Computed values

crystal; symmetry; case; method; remark; result; lab value
PuAu₂K₂Te₄; C2/m, #12; -; r²SCAN+rVV10; -; Pu-projected spin moment magnitude from a calculation with spin-orbit coupling 4.55 Bohr magnetons; -
Ba2SrBi2; Ibam; -; r²SCAN+rVV10; -; "C11 39.7 GPa; C12 24.5 GPa; C13 14.4 GPa; C22 51.6 GPa; C23 11.3 GPa; C33 39.9 GPa"; -
non-crystalline indium tin oxide (Sn/(In+Sn) = 0.34); -; -; r²SCAN+rVV10; "a learned potential made the glass; this method failed its lab check; its conductivities tend to be low"; "κ_AF(100 K) 0.441 W/(m·K); κ_AF(150 K) 0.576 W/(m·K); κ_AF(200 K) 0.670 W/(m·K); κ_AF(250 K) 0.736 W/(m·K); κ_AF(400 K) 0.836 W/(m·K); κ_AF(500 K) 0.865 W/(m·K)"; -
ZnMgAgF₆; C2/c, #15; -; r²SCAN; -; VB1–VB2 splitting in the spin channel of the VBM 0.05 eV; -
MgGeP₂; I-42d, #122; (100)-plane biaxial strain: -2%; SevenNet-0 (machine-learned potential); without LO-TO splitting; ω_max(Γ) 339 cm^-1; -
C₂₀H₁₀F₂N₂O₂; P-1, #2; -; r²SCAN+rVV10; -; "modulus of rigidity 4.9 GPa; modulus of elasticity in tension 13.1 GPa; Poisson coefficient 0.35; crystal density 1.58 g/cc; bulk modulus of elasticity 12.5 GPa; universal anisotropy 5.6"; -
GaCuCl₄; Pna2₁, #33; -; r²SCAN; -; volume per atom 25.4 A^3/atom; GaCuCl4 (P-42c): volume 24.90 Å³/atom (288 K, diffraction)
SnGe₃Te₄; Pmn2₁, #31; -; r²SCAN+rVV10; -; "average Sn Bader charge 0.68 e; average Ge Bader charge 0.41 e; average Te Bader charge -0.48 e"; -